Calculated properties

With r²SCAN, we obtain for La6RhIr2Pt (space group R3, rhombohedral) a bare conduction-electron plasma energy Ep of 2.37 eV, a lowest plasmon energy ħω_pl of 10.67 eV, a solar absorptance of an opaque sample of 48 %, a daylight transmittance of a 10 nm film of 31 %, a width of the hyperbolic region of 0.00 eV and an avg. Im ε_inter for λ from 800 to 2500 nm of 32.

Calculations on AlVO4 (space group Cmcm, orthorhombic) with r²SCAN yield a hydrostatic bulk modulus of 117 GPa.

With r²SCAN, we obtain for Ca4In2N (space group I41/amd, tetragonal) (remark: metallic, and in good metals electrons carry most of the heat) a carrier thermal conductivity at 300 K according to the Wiedemann–Franz law of 18 W m⁻¹ K⁻¹, a K/G of 1.31, a longitudinal sound velocity vL of 5.00 km s⁻¹, a transverse sound velocity of 3.07 km s⁻¹, an average sound velocity of 3.39 km s⁻¹, a Debye characteristic temperature of 346 K and a minimal lattice thermal conductivity (k_min) of 0.73 W m⁻¹ K⁻¹.

With r²SCAN, we obtain for D03 Fe3Ge (uniaxially strained by -1.2% along [111]) a density of states within about 0.2 eV of the Fermi energy of 0.772 states/eV per atom, an average band velocity magnitude at EF of 3.597 10⁵ m/s, a spin polarisation in the vicinity of the Fermi level of -50.47 %, a largest single-site spin moment (m_max) of 2.703 μB, a strain-induced change in total energy of 1.196 meV atom⁻¹ and a σ (uniaxial, tension positive) of -2.756 GPa. As measured, unstrained Fe3Ge (Pm-3m) has an ordered moment of 2.2 μB (for Fe, by magnetisation measurements).

Calculations on kovdorskite (Mg2(PO4)(OH)·3H2O) with r²SCAN yield a stiffness coefficient c11 of 105 GPa, a stiffness coefficient c12 of 48.2 GPa, a stiffness coefficient c13 of 34.1 GPa, a stiffness coefficient c22 of 77.6 GPa, a stiffness coefficient c23 of 38.1 GPa and a stiffness coefficient c33 of 88.7 GPa.

Calculations on CuAgAl (space group I4mm, tetragonal) with r²SCAN yield a real permittivity ε′ at 633 nm of -9.6 and an imaginary part of the dielectric function at 633 nm of 12.

With r2SCAN+rVV10, we obtain for Ba6Bi2AsP (space group P21/c, monoclinic) a distance to the convex hull of 13 meV atom⁻¹, a cohesive energy of the solid of 3.74 eV atom⁻¹, a mass per unit volume of 5.10 g/cm3 and a formation enthalpy with spin-orbit coupling of -1.230 eV atom⁻¹.

With HSE, we obtain for Si on Ga's site next to Ti on Ga's site in β-Ga2O3 (space group C2/m) a binding energy of the complex (positive if bound) for Fermi level at the host's own trapped hole's level of -0.27 eV, a binding energy of the complex (positive if bound) for EF at midgap of -0.27 eV, a binding energy of the complex (positive if bound) for EF at the CBM of 0.02 eV and a binding energy of the complex (positive if bound) for neutral defects of 0.02 eV.

With r²SCAN, we obtain for Ta2C (space group Pbcn, orthorhombic) an imaginary dielectric function ε2 (interband only) at 3 eV of 17 and an imaginary dielectric function ε2 (interband only) at 5 eV of 11.

With r2SCAN+U, we obtain for NiPtF6 (space group Fm-3m, cubic) a CBM effective mass of 1.20 m₀.

With r²SCAN, we obtain for HgCd7Te8 (space group F-43m, cubic) a hole Fröhlich coupling constant of 0.76 and a Fröhlich α for electrons of 0.29.

Calculations on RaSi2P2 (space group P42mc, tetragonal) with r²SCAN yield a main component Vzz of the EFG tensor at P of -6.92 ×10²¹ V/m² and an EFG asymmetry parameter η at the P site of 0.91.

With r²SCAN, we obtain for LaCoAg (space group C2/m, monoclinic) a Co quadrupolar coupling constant CQ (absolute value) of 50.6 MHz, a highest nuclear quadrupole resonance frequency of cobalt of 10.4 MHz, a main component Vzz of the EFG tensor at Ag of -9.94 ×10²¹ V/m² and an EFG asymmetry parameter η at the Ag site of 0.50.

Calculations on the As_Se defect in NaSmSe2 (space group R-3m, rhombohedral) with r2SCAN+rVV10 with HSE06 band edges yield a number of unpaired electrons per defect of charge +3 of 0.00, a number of unpaired electrons per defect of charge 0 of 1 and a number of unpaired electrons per defect of charge -1 of 0.00.

Calculations on Heusler LaCu2In with r²SCAN yield a real permittivity ε′ at 633 nm of -12 and an imaginary part of the dielectric function at 633 nm of 21.

With r²SCAN, we obtain for Cu2ZnPbS4 (space group Ama2, orthorhombic) a formation energy from the elements of -0.48 eV atom⁻¹.